Computed values

Hf$_4$LuO$_3$ [R$\bar{3}$m, #166]
functional: HSE06
computed band gap: 0.00 eV

Rh$_2$LiSi$_2$ [I4/mmm, #139]
functional: PBE
computed band gap: 0.00 eV

LiIrP2 [P63/mmc]
functional: r2SCAN
computed band gap: 0.08 eV

Nb$_2$Sr$_2$O$_7$ [Ima2, #46]
functional: r2SCAN
computed band gap: 3.14 eV
experiment: Nb2Sr2O7 (layered perovskite, Cmc21): band gap 4.0 eV

BaCl$_2$ [P$\bar{6}$2m, #189]
functional: HSE06
computed band gap: 5.86 eV

TiO2 [Pca21], at 7.5 GPa
functional: HSE06
computed band gap: 3.66 eV
experiment: TiO2 (TiO2(B)): band gap 3.0 eV (n-type)

Na2TiNiH6 [P4/mmm]
functional: PBEsol
computed band gap: 0.00 eV

In2O2(CO3) [Cmcm]
functional: HSE06
computed band gap: 3.13 eV

MgO
functional: HSE06@PBE
computed band gap: 6.47 eV
experiment: band gap 7.8 eV

CaO, ε_[001] = +1.5%, uniaxial
functional: PBE
computed band gap: 3.60 eV
experiment: unstrained CaO (Fm-3m): optical gap 6.9 eV (at an unstated temperature)

Ga3AlP3Sb [Pmm2], on the lattice of Ga3AlAs3Sb
functional: LDA
computed band gap: 0.49 eV

ReGaBi$_2$O$_8$ [Pm, #6]
functional: HSE06
computed band gap: 3.34 eV

PbI$_2$, sheet
functional: LDA
computed band gap: 2.38 eV

Bi$_3$LiO$_4$I$_2$ [Amm2, #38]
functional: r2SCAN
computed band gap: 2.25 eV

ε-TiH2 [I4/mmm], +3.38% shear strain between [001] and [110]
functional: LDA
computed band gap: 0.00 eV
experiment: unstrained TiH2 (Fm-3m): band gap 0 eV (metallic, no gap)

SbTeI [F$\bar{4}$3m, #216]
functional: HSE06
computed band gap: 1.68 eV
experiment: SbTeI (phase not stated): optical gap 1.28 eV (in the basal plane, light polarised E perpendicular to c)